[r2SCAN+rVV10] ZrSi₂(010) on RuAl(100), coincidence cell 3: interface separation energy = 6.46 J/m², shortest interatomic distance across the interface = 2.29 Å, work function of ZrSi₂ minus that of RuAl = 0.357 eV
[r2SCAN and r2SCAN+rVV10] Zn(IO₃)(OH) in Cc, no. 9 (remark: signs depend on the cell's orientation): 11 component of the linear electro-optic tensor r = 1.72 pm/V, 62 component of the linear electro-optic tensor r = 1.39 pm/V, 51 component of the linear electro-optic tensor r = 1.32 pm/V, 53 component of the linear electro-optic tensor r = -0.45 pm/V
[DFT-r2SCAN] Ca2TaIr4Si3 in P-4m2: cell volume per atom = 17 Å3/atom
[DFT-r2SCAN] Zr-Rh-Pt compound ZrRh₂Pt₈ in C2/m, no. 12: saturation magnetic polarisation J_s = 0.16 T, P(E_F) = -1 %
[MS1] ordered In₀.₅Al₀.₅P₀.₇₅As₀.₂₅ in Fmm2, no. 42, Al_In×, simulation box of 32 atoms: theoretical largest energy gap near the Fermi level = 1.795 eV, theoretical energy separation between the highest filled and lowest empty states = 1.795 eV
[DFT-r2SCAN] titanium tin nitride (Ti₅Sn₂N₃) in R3̄m, no. 166: average QTAIM charge of Ti = 1.51 e, average QTAIM charge of Sn = -0.93 e, average QTAIM charge of N = -1.90 e
[PET-OMat-S (machine-learned potential)] Y-Co-Al compound Y₂CoAl₃ in Cm, no. 8: compression modulus = 80 GPa
[DFT-r2SCAN] ordered Mg₀.₂Zn₀.₈S₀.₈Se₀.₂ in R3m, no. 160, +3% (0001) biaxial strain: lowest zone-centre optic mode frequency (negative when imaginary) = 44.48 cm-1, orientationally averaged electronic relative permittivity ε_r,∞ = 5.251, direction-averaged n(0) = 2.292, refractive index difference n_e − n_o = -0.059
[r2SCAN with HSE06 band edges] LiBO2 in I-42d, Zn on Li's site (remark: further charges may be stable): free-to-bound emission linewidth at 300 K (hole capture in charge state -1) = 0.88 eV
[DFT-r2SCAN] Sc8HfZr2 in C2/m: stiffness matrix element C44 = 41.3 GPa, stiffness matrix element C55 = 20.7 GPa, stiffness matrix element C66 = 43.7 GPa, stiffness matrix element C15 = -9.0 GPa, stiffness matrix element C25 = -0.8 GPa, stiffness matrix element C35 = 9.0 GPa
[DFT-r2SCAN] strontium platinum oxide (SrPt₂O₄) in P1̄, no. 2: stiffness matrix element C45 = 11.1 GPa, stiffness matrix element C46 = 3.6 GPa, stiffness matrix element C56 = 5.7 GPa
[DFT-r2SCAN] Pd-Al compound Pd₅Al₃ in Pbam, no. 55: resistivity at 300 K with current parallel to a = 28 uOhm cm, b-axis resistivity at 300 K = 21 uOhm cm, resistivity ρ_c at T = 300 K = 20 uOhm cm
[r2SCAN+rVV10] Si₀.₈₆Ca₀.₁₄O₁.₂₄N₀.₄₁₃ glass (remark: a learned potential made the glass; this method failed its lab check; its conductivities tend to be low): Allen–Feldman (AF) thermal conductivity at T = 300 K = 0.910 W/m-K, thermal diffusivity a (T = 300 K) = 0.498 mm²/s
[r2SCAN shifted to the HSE06 gap] aluminum phosphate (AlPO₄) in P2₁, no. 4: zero-frequency electronic refractive index = 1.44, ε_inf = 2.08, real refractive index (589 nm) = 1.45, long-wavelength refractive-index anisotropy = 0.004, birefringence at a wavelength of 589 nm = 0.004, Abbe value = 89 [observed: AlPO4 (P3221): electronic permittivity = 2.35 (along c, optical value quoted from Weber's handbook); AlPO4 (berlinite): refractive index = 1.529 (at 589 nm, single tabulated index)]
[derived from displacements and Berry phases for the dielectric response (r2SCAN+U)] pyroxene CaCoGe₂O₆: lowest polar phonon frequency = 123 cm-1
[r2SCAN+U] bismuth magnesium chromium oxide (BiMgCrO₅) in P2₁/c, no. 14: modulus of rigidity = 31.1 GPa, Young modulus = 81.3 GPa, Poisson's ratio (μ) = 0.31, density = 5.50 g/cm3, bulk modulus under hydrostatic loading = 68.8 GPa, elastic anisotropy index Aᵁ = 1.9